Simulation summary

LaIr2B2N (I4/mmm) | DFT-HSE06 | bulk modulus 248 GPa
Mg3Sc(AsO4)(SO4)3 (P-4m2) | DFT-r2SCAN | bulk modulus 114 GPa
Sc2AsSe (P6_3/mmc) | DFT-r2SCAN | bulk modulus 89 GPa
BaZnBiAs (I4/mmm) | r2SCAN+rVV10 | bulk modulus 47 GPa
SrCaPtAl (R3m) | r2SCAN+rVV10 | bulk modulus 30 GPa
Zr2CuZn6 (P-3m1) | DFT-r2SCAN | bulk modulus 113 GPa
ZrMn6Sn6 (P6/mmm) | DFT-r2SCAN | bulk modulus 70 GPa
CaGe(SO4)3 (R3c) | DFT-r2SCAN | bulk modulus 71 GPa
ScCu2Zn (Fm-3m) | DFT-r2SCAN | bulk modulus 112 GPa
InGe2Te3 (Immm) | r2SCAN+rVV10 | bulk modulus 50 GPa
KC4O3SF9 (P-1) | r2SCAN+rVV10 | bulk modulus 18 GPa
MgAgAu2Zn (P2_1/m) | DFT-r2SCAN | bulk modulus 103 GPa
Co(HCO2)2·2H2O (P21/c) | r2SCAN+U | bulk modulus 31 GPa
Sc2Mn3Co (P6_3/mmc) | DFT-PBEsol | bulk modulus 184 GPa
L12 Mn3Ge (Pm-3m) | DFT-r2SCAN | bulk modulus 84 GPa [experiment: Mn3Ge (hexagonal, P63/mmc): bulk modulus = 66 GPa (resonant ultrasound spectroscopy)]
Ti2AlO (P6_3/mmc) | DFT-r2SCAN | bulk modulus 168 GPa
L12 Ni3Au | MACE-MPA-0 (machine-learned potential) | bulk modulus 173 GPa
BaV2TeO8 (P21/c) | DFT-r2SCAN | bulk modulus 41 GPa
cubic perovskite LaAlO3 | DFT-r2SCAN | bulk modulus 212 GPa [experiment: LaAlO3 (rhombohedral perovskite, R-3c): bulk modulus = 177 GPa (XRD)]
Pt8CuAg (P4/m) | DFT-r2SCAN | bulk modulus 238 GPa
wurtzite LiBr (P63mc) | DFT-r2SCAN | bulk modulus 21 GPa [experiment: LiBr (Fm-3m): bulk modulus = 24.7 GPa]
Sr3Cu2Ge3 (Pnma) | DFT-r2SCAN | bulk modulus 51 GPa
VFeRuAl (F-43m) | DFT-r2SCAN | bulk modulus 245 GPa
ScZr (P-6m2) | r2SCAN+rVV10 | bulk modulus 76 GPa